First-principles data

Compound	Space group	System	measured	Theory	Remark	Result
Cu4O(SeO3)3	P-1	-	-	r2SCAN shifted to the HSE06 gap	-	static index of refraction (electronic only) 1.93; high-frequency relative permittivity 3.72; refractive index at 589 nm 2.00; static electronic birefringence 0.075; Δn(589 nm) 0.087; Abbe number 15
C7H4Cl4FGaO	P21/m	-	-	r2SCAN+rVV10	-	V_zz at the Ga nucleus 8.44 ×10²¹ V/m²; asymmetry parameter of the electric field gradient at Ga 0.10; absolute value of the nuclear quadrupole coupling constant of gallium 34.9 MHz; highest Ga NQR frequency 17.5 MHz; V_zz at the O nucleus -11.5 ×10²¹ V/m²; asymmetry parameter of the electric field gradient at O 0.80
Ba4B2ON4	Cmce	B vacancy	-	r2SCAN with HSE06 band edges	-	(1-/0) level relative to the valence band maximum 2.96 eV; (1-/0) level's depth below the conduction band minimum 1.05 eV; (3-/1-) level relative to the valence band maximum 3.05 eV; (3-/1-) level's depth below the conduction band minimum 0.95 eV
NiHfCl6	P-31c	-	-	HSE06 hybrid DFT	-	max. abs. magnetic moment per Ni atom (within atomic spheres) 1.69 μB
barium zirconate	I4/mcm	-	BaZrO3 (Pm-3m): volume 14.73 Å³/atom (diffraction)	rev-vdW-DF2	-	volume per atom 15 Å^3/atom
C4H8N2O2	Pbca	-	-	r2SCAN+rVV10	-	calculated direct gap E_g^dir 4.93 eV
Ta4PtC2	Cmcm	-	-	r2SCAN meta-GGA	-	V_zz at the C nucleus -0.30 ×10²¹ V/m²
PbZnTe2	P3m1	sheet, 1 layer	-	PET-OMAD-S+D3(BJ) (machine-learned potential)	-	energy of cleavage 0.5 J m⁻²
SrSc3O5	Cmcm	-	-	r2SCAN meta-GGA	-	total magnetic moment per atom 0.0 μB per atom
Ba3Cu2O5	Immm	-	-	r2SCAN meta-GGA	-	pressure coefficient of the highest-frequency mode 6.5 cm-1/GPa; −∂ln ν/∂ln V for the topmost phonon mode 1.28; minimum mode Grüneisen parameter for frequencies at or above 50 cm-1 0.2; B_0 97 GPa
Ca4HoO(BO3)3	Cm	-	-	r2SCAN meta-GGA	-	bulk modulus K 111 GPa
cadmium thioaluminate	P-42m	-	CdAl2S4 (tetragonal, I-4): band gap 4.2 eV (approximate)	HSE03	-	calculated band-gap energy 3.2 eV
AcMn3Ga4O12	Im-3	-	-	r2SCAN+U	-	Neel temperature 29 K; mean-field transition temperature T_MF 56 K; θ_CW -85 K; bandwidth of the spin-wave dispersion 7.6 meV; max. magnon speed 2.2 km s⁻¹
Ti4CoBi2	I4/mcm	(1 0 1) facet, thickness t = 6.5 Å	-	HSE06 hybrid DFT	-	electronic DOS in a window of about ±0.2 eV centered on the Fermi energy 0.576 states/eV per atom
KAu2F7	C2/c	-	-	r2SCAN shifted to the HSE06 gap	-	RI at 589 nm (7° from the c axis) 1.52; n (E ∥ b, λ = 589 nm) 1.68; index of refraction at 589 nm approximately perpendicular to the bc-plane 1.75
Sc3ZrO	Cm	-	-	r2SCAN meta-GGA	-	bulk modulus K 90 GPa
La5ZnTe4	I4/m	-	-	r2SCAN+rVV10	-	average Bader volume of La 25.3 Å³; average Bader volume of Zn 36.8 Å³; average Bader volume of Te 42.1 Å³
C5H10F2N2	C2/c	-	-	r2SCAN+rVV10 shifted to the HSE06 gap	-	n(589 nm) at 36° from the a axis 1.54; n (E ∥ b, λ = 589 nm) 1.57; RI at 589 nm (43° from the c axis) 1.57
BaAg5	F-43m	-	-	r2SCAN meta-GGA	-	imaginary part of the interband dielectric function at 0.5 eV 78; imaginary part of the interband dielectric function at 0.75 eV 38; imaginary part of the interband dielectric function at 1 eV 29; imaginary part of the interband dielectric function at 1.25 eV 23; imaginary part of the interband dielectric function at 1.5 eV 17; imaginary part of the interband dielectric function at 2 eV 12
Ba2Pt6ZnP	R-3m	-	-	r2SCAN meta-GGA	-	heat of formation -0.8 eV/atom
SrIrAl2	Cmcm	-	-	r2SCAN meta-GGA	-	DOS(E_F) 0.41 per eV per atom
Rh3PdB2	Pm	-	-	r2SCAN meta-GGA	-	elastic constant C11 260 GPa; elastic constant C12 223 GPa; elastic constant C13 210 GPa; elastic constant C22 271 GPa; elastic constant C23 187 GPa; elastic constant C33 335 GPa
strontium metasilicate	Pm-3m	native Sr interstitial, growth conditions most conducive to defect formation	-	r2SCAN with HSE06 band edges	further charges may be stable	midgap formation energy 11.97 eV
Pb4SSe2Te	Imma	Imma order with 46% unlike pairs	-	WC	doubtful: it includes the strain energy of another functional's geometry	energy per atom referenced to the P2/m atomic arrangement -0.004 meV per atom
Ga4Al2O9	C2/m	(100) surface	-	r2SCAN meta-GGA	-	E_surf 0.8 J m⁻²
FeC6O4Cl2·3H2O	C2/c	-	volume 11.12 Å³/atom (293 K, diffraction)	r2SCAN+U+rVV10	-	volume per atom 10 Å^3/atom
TlInNpBr6	P42nm	-	-	r2SCAN+U	-	largest spin magnetic moment in an atom-centered sphere 3.01 μB; energy of the lowest competing magnetic order relative to the lowest altermagnetic order -0.5 meV per magnetic atom
La3ZnAl2	P-3m1	-	-	r2SCAN meta-GGA	-	perceptual lightness L* 82; CIELAB red-green coordinate a* -1; yellowness (b*) -6; chroma C* 6
tin selenide	I4/m	-	SnSe (Pnma): cohesive energy 619 kJ/mol (heats of formation), density 6.18 g/cm³ (theoretical (fully dense) density), formation enthalpy -88.7 kJ/mol	r2SCAN+rVV10	-	energy above the ground-state hull 121 meV per atom; atomization energy per atom 3.44 eV/atom; crystal density 5.05 g/cm³; SOC-corrected formation energy -0.349 eV/atom
Ta4Ir5	I4/mmm	-	-	MACE-MPA-0 (machine-learned potential)	-	bulk modulus K 258 GPa
Tl3AgTe2	P21/c	-	-	r2SCAN+rVV10 shifted to the HSE06 gap	-	n (E ∥ b, λ = 589 nm) 4.35; RI at 589 nm (16° from the c axis) 4.75; n(589 nm) at 42° from the a axis 5.28
CaFeBN	P4/nmm	-	-	r2SCAN meta-GGA	-	ρλ product along the least favorable axis 39.1 ×10⁻¹⁶ Ω m²; degree of transport spin polarisation -61 %